In experiments on CuGaO2 (R-3m), the bulk modulus is 202 GPa (delafossite, powder).
Task: estimate the r2SCAN, Reuss's bound at 300 K result for delafossite copper gallium oxide [R-3m, No. 166].
Answer: Reuss bulk modulus KR at 300 K (r2SCAN) 160.2 GPa

Q: What does HSE03 give for SrNi [P63/mmc] (on the lattice of BaNi)?
A: The lowest ω_opt(Γ) (< 0 if imaginary) is 30.24 cm-1.

Task: estimate the r2SCAN result for Ca3WN3 [Cmcm, No. 63].
Answer: net μ_spin (SOC) 0.39 μB per formula unit

Q: What does r2SCAN+rVV10 give for the cubic SrTiO3(100)/cubic RbF(100) interface, lattice match 2?
A: The separation work is 0.579 J/m², the smallest cross-interface atomic separation is 1.95 angstrom and the interface dipole potential is 2.18 eV.

Q: What does r2SCAN+D3(BJ)-ATM give for HfZrSe3Te [P-3m1, No. 164]?
A: The near-Fermi-level density of states (DOS, window half-width ≈ 0.4 eV) is 0.184 states/eV per atom.

Task: estimate the HSE06 result for Ca on Hf's site next to N on O's site in monoclinic HfO2 [P21/c] (remark: the host may rearrange around Ca_Hf–N_O(+4); Ca_Hf–N_O(+4) may not be converged; the host may rearrange around Ca_Hf(0)).
Answer: pairing energy for (Ca_Hf–N_O)^4+ formed from Ca_Hf^0 + N_O^4+ (energy cost of separating the pair) 1.86 eV

Q: What does r2SCAN+rVV10 give for the hexagonal BN(0001)/cubic ScNiSb(110) interface?
A: The separation work is 0.444 J/m², the smallest cross-interface atomic separation is 2.57 angstrom and the interface dipole potential is -0.806 eV.

Task: estimate the r2SCAN result for PdPtBi [C2/m].
Answer: palladium 4d density of states at the Fermi energy per eV per palladium atom 0.38, platinum 5d density of states at the Fermi energy per eV per platinum atom 0.40, bismuth 6s density of states at the Fermi energy per eV per bismuth atom 0.075 and bismuth 6p density of states at the Fermi energy per eV per bismuth atom 0.45

Q: What does r2SCAN give for ZnAl2Se2S2 [C2] (at 600 K)?
A: The heat-carrier mean free path (median) is 68 nm, the median group velocity vg of the heat carriers is 2.8 km/s and the median phonon scattering time for heat-carrying modes is 22 ps.

Task: estimate the r2SCAN+rVV10 result for the cubic V3Sb(100)/cubic C(100) interface.
Answer: smallest cross-interface atomic separation 2.20 angstrom and interface dipole potential -1.32 eV

Task: estimate the r2SCAN+rVV10 result for Sb2Se [P-3m1, No. 164].
Answer: formation enthalpy -0.1 eV/atom

As measured, GaSe (P63/mmc) has a volume of 24.13 Å³/atom (diffraction).
Q: What does SCAN+rVV10 give for GaSe (gallium selenide) [Fm-3m, No. 225]?
A: The cell volume per atom is 20 Å^3/atom.

Q: What does r2SCAN+rVV10 give for the Cd(0001)–WO2(111) (tugarinovite structure) interface?
A: The ideal work of separation (W_sep) is 1.10 J/m², the effective work of adhesion min(W_sep, 2γ_metal) is 0.92 J/m², the wetting angle is 0 ° and the equilibrium interfacial distance d0 is 2.40 angstrom.

Q: What does HSE06 with spin–orbit coupling give for CB electrons in WO2(TeO3) [Cc, No. 9]?
A: The S (300 K, doping 1e+18 cm⁻³) is -674 uV/K, the S (300 K, doping 1e+19 cm⁻³) is -477 uV/K, the S (300 K, doping 1e+20 cm⁻³) is -293 uV/K and the S (300 K, doping 1e+21 cm⁻³) is -140 uV/K.

Task: estimate the r2SCAN+rVV10 result for AgTa2F12 [P-1].
Answer: first-neighbor distance r(Ta–F) 1.84 angstrom and first-neighbor distance r(Ag–F) 2.10 angstrom

Q: What does r2SCAN with spin–orbit coupling give for free holes in CuAu-ordered copper indium telluride [P-4m2, No. 115] (remark: The undoped crystal's own electrons and holes change the coefficient by 10 μV/K or more up to 10¹⁸ per cm³ at 300 K, up to 10¹⁹ at 600 K and up to 10²⁰ at 900 K, and the second set's often at heavier doping and lower temperature too. Those values, of which some even have their sign reversed, hang on the gap, and on giving electrons and holes the same relaxation time. r2SCAN usually makes a gap too narrow. HSE06 gives these bands a gap of 0.63 eV)?
A: The peak thermoelectric power factor per relaxation time at 300 K is 5.0 ×10¹⁰ W/(m K² s), the peak thermoelectric power factor per relaxation time at 600 K is 17 ×10¹⁰ W/(m K² s) and the peak thermoelectric power factor per relaxation time at 900 K is 37 ×10¹⁰ W/(m K² s).